Simulation summary

At the r2SCAN level, PdAu4Al (Amm2) shows a cell volume per atom of 16 Å³/atom. According to r²SCAN+rVV10 with HSE06 band edges, an antimony vacancy (V_Sb) in TlSbP2S6 (P21) (at the allowed chemical potentials that minimize its formation energy) has a formation energy in the +3 charge state with the Fermi level at the valence band maximum of 1.19 eV, a formation energy in the +1 charge state with the Fermi level at the valence band maximum of 1.30 eV, a formation energy in the -1 charge state with the Fermi level at the valence band maximum of 2.58 eV, a formation energy in the -3 charge state with the Fermi level at the valence band maximum of 4.36 eV, a formation energy in the -4 charge state with the Fermi level at the valence band maximum of 6.88 eV and a formation energy in the -5 charge state with the Fermi level at the valence band maximum of 9.61 eV. At the HSE06 + spin-orbit coupling level, holes in Cd2ZnTe2Se (Cmc21) shows a S (300 K, doping 1e+18 cm⁻³) of 403 μV/K, a S (300 K, doping 1e+19 cm⁻³) of 222 μV/K, a S (300 K, doping 1e+20 cm⁻³) of 109 μV/K and a S (300 K, doping 1e+21 cm⁻³) of 32 μV/K. At the r2SCAN level, Sr2Ag3In6(10-10) surface (P-62m) (14.6 Å thick) shows a mean nearest-neighbour (NN) spacing of 2.873 Å, a separation of the film's two opposite outermost atomic planes of 12.32 Å and a smallest interatomic separation of 2.660 Å. At the PET-OMat-S (machine-learned potential) level, ordered MnS0.75Te0.25 (Cm) (remark: not the ground state) shows a lowest optical phonon frequency at Γ (imaginary shown as negative) of 38.09 cm^-1. At the r²SCAN+rVV10 level, HfTi2Se6 (P-31m) shows a C_abs/V of a small sphere in water (400–700 nm) of 15 μm²/μm³ and a C_abs/V of a small sphere in water (700–1350 nm) of 3.7 μm²/μm³. At the r²SCAN + spin-orbit coupling level, Fr2LiTlF6 (Fm-3m) shows a spin splitting of the valence band of 0.00 meV, a k-linear spin-splitting coefficient of the valence band of 0.00 eV Å, a spin-orbit-induced spin splitting in the conduction band of 0.00 meV and a conduction-band spin-splitting coefficient α of 0.00 eV Å. At the r2SCAN level, TiRu3Be8 (P3m1) shows a zz component of the Ti electric-field-gradient tensor in its principal axis system of -1.58 ×10²¹ V/m², an EFG asymmetry parameter η at the Ti site of 0.00, a size of the Ti NMR quadrupolar coupling CQ of 9.42 MHz and a position of the highest-frequency peak in the titanium NQR spectrum of 2.02 MHz. According to PBEsol, zircon-type lutetium vanadate (I41/amd) (+1% axial strain in the [110] direction) (remark: without LO-TO splitting) has a top zone-centre optical mode of 905 cm^-1. In experiments on unstrained LuVO4 (I41/amd), the highest zone-centre phonon is 901 cm⁻¹ (Raman). According to PBEsol, Zr2Co3Al (R-3m) has a lowest optical phonon frequency at Γ (imaginary shown as negative) of 88.56 cm^-1. According to SevenNet-0 (machine-learned potential), Mg2HfBiO6 (R3) has a lowest optical phonon frequency at Γ (imaginary shown as negative) of 120.0 cm^-1. At the r2SCAN level, Y3Pd12Bi (P4/mmm) shows a reflectance at a wavelength of 450 nm of 54 %, a reflectance at a wavelength of 550 nm of 52 %, a reflectance at a wavelength of 633 nm of 48 % and a reflectance at a wavelength of 650 nm of 48 %. According to MS2, La5Si3 (I4/mcm) has a magnetic moment per atom of 0.0 μB per atom. At the MACE-MPA-0 (machine-learned potential) level, SnBi3 (Pmm2) (remark: doubtful: it relaxed to a cell whose proportions differ from the given one's by over 8%) shows a cell volume per atom of 34 Å³/atom. According to HSE06, an arsenic-on-gallium antisite defect (As_Ga) in Ga2Al2As2O9 (Pbam) (remark: further charges may be stable) has an E(2+/0) - E_VBM of 2.01 eV, an E_CBM - E(2+/0) of 2.98 eV, an E(0/1−) - E_VBM of 4.17 eV, an E_CBM - E(0/1−) of 0.83 eV, an E(1−/4−) - E_VBM of 4.42 eV and an E_CBM - E(1−/4−) of 0.57 eV. At the r2SCAN level, Li5PaO5 (C2/m) shows a cell volume per atom of 11 Å³/atom. According to r2SCAN, BaMg2Al2N4 (Cm) (absolute temperature 600 K) has a κL along a in a single 100 nm grain of 3.4 W m⁻¹ K⁻¹, a κL ∥ b (within one 100 nm grain) of 6.2 W m⁻¹ K⁻¹ and a lattice thermal conductivity along the c axis within a single 100 nm grain of 3.2 W m⁻¹ K⁻¹. According to r²SCAN+rVV10, tetragonal CdZnTe2(100) [zincblende (110)] with a cubic Nb(110) overlayer has a shortest interatomic distance across the interface of 2.67 Å and a dipole-induced potential shift at the interface of 0.805 eV. According to rSCAN, Li2Au2SeS (C2/m) (2/2 superlattice) (remark: doubtful: it includes the strain energy of another functional's geometry) has an enthalpy of formation of -0.7 eV atom⁻¹. According to r²SCAN+U, MgGaMoO4 (Imma) (absolute temperature 600 K) has a phonon frequency below which 50% of the heat is carried of 81 cm^-1 and a phonon frequency below which 90% of the heat is carried of 179 cm^-1. According to r²SCAN+rVV10, Ba2BiAlS5 (Pnma) has a 44 component of the elastic stiffness tensor in Voigt notation of 34.1 GPa, a 55 component of the elastic stiffness tensor in Voigt notation of 18.7 GPa and a 66 component of the elastic stiffness tensor in Voigt notation of 19.0 GPa. According to r²SCAN+U, CsNpBr6 (R-3m) has a ⟨V_Bader⟩(Cs) of 41.0 Å3, a ⟨V_Bader⟩(Np) of 18.4 Å3 and a ⟨V_Bader⟩(Br) of 41.9 Å3. According to r²SCAN+rVV10, cubic Cu3VSe4(110) with a monoclinic Sr2B2O5(001) overlayer has a work of separation per unit area of 0.871 J/m2, a shortest interatomic distance across the interface of 1.90 Å and a dipole-induced potential shift at the interface of -0.893 eV. At the r²SCAN+rVV10 level, the 119Sn Mössbauer effect in PbCdSnBr6 (P42nm) shows an isomeric shift of Sn referred to CaSnO3 or SnO2 of 4.22 mm/s, a quadrupole splitting ΔEQ of Sn of 0.18 mm/s, a zz component of the Sn electric-field-gradient tensor in its principal axis system of -2.14 ×10²¹ V/m² and an EFG asymmetry parameter η at the Sn site of 0.16. According to HSE06, a chemically disordered alloy of (BixLa1−x)2S3 (x = 0.979) (Pnma) has a computed electronic band gap Eg with SOC included of 1.55 eV and a computed minimum direct band gap of 2.09 eV. According to r²SCAN+rVV10, C12H11AgF3N3O3S2 (P-1) has a mean atoms-in-molecules (AIM) charge on Ag of 0.62 e, a mean atoms-in-molecules (AIM) charge on C of 0.40 e, a mean atoms-in-molecules (AIM) charge on O of -1.40 e, a mean atoms-in-molecules (AIM) charge on N of -1.29 e, a mean atoms-in-molecules (AIM) charge on H of 0.09 e and a mean atoms-in-molecules (AIM) charge on S of 1.83 e. At the LDA level, Ti2SiC (P4/mmm) shows a DOS near EF (about ±0.2 eV) of 0.206 states/eV per atom, an average Fermi velocity of 3.339 10⁵ m/s, a VRH shear modulus G of 91.74 GPa, an E_VRH of 235.1 GPa, a second-order elastic constant C11 of 310.2 GPa and a second-order elastic constant C12 of 161.2 GPa. At the r²SCAN shifted to the HSE06 gap level, RbKUO4 (I4mm) shows a zero-frequency electronic refractive index of 1.84, an ion-clamped dielectric constant of 3.38, a 589 nm refractive index of 1.88, an optical anisotropy Δn in the long-wavelength limit of 0.020, a birefringence value (Δn) at λ = 589 nm of 0.004 and a reciprocal dispersive power of 28. At the r²SCAN+rVV10 level, amorphous C50N25Si25 at 3.256 g/cm³ (remark: a learned potential made the glass) shows an E of 384.422 GPa, a mean coordination number ⟨r⟩ of 3.562, a mean bond length of 1.651 Å, an energy of formation of -0.068 eV atom⁻¹ and a pressure of 15.483 GPa. According to r2SCAN, LaY4S5 (Immm) has a 11 component of the elastic stiffness tensor in Voigt notation of 154 GPa, a 12 component of the elastic stiffness tensor in Voigt notation of 29.0 GPa, a 13 component of the elastic stiffness tensor in Voigt notation of 104 GPa, a 22 component of the elastic stiffness tensor in Voigt notation of 229 GPa, a 23 component of the elastic stiffness tensor in Voigt notation of 28.5 GPa and a 33 component of the elastic stiffness tensor in Voigt notation of 158 GPa. At the r²SCAN+rVV10 level, Ag2Nb2S5 (Cmcm) shows a cell volume per atom of 20 Å³/atom. At the HSE06 + spin-orbit coupling level, holes in Ru3Al2Si3 (P-1) shows a S (600 K, doping 1e+18 cm⁻³) of 490 μV/K, a S (600 K, doping 1e+19 cm⁻³) of 313 μV/K, a S (600 K, doping 1e+20 cm⁻³) of 159 μV/K and a S (600 K, doping 1e+21 cm⁻³) of 53 μV/K.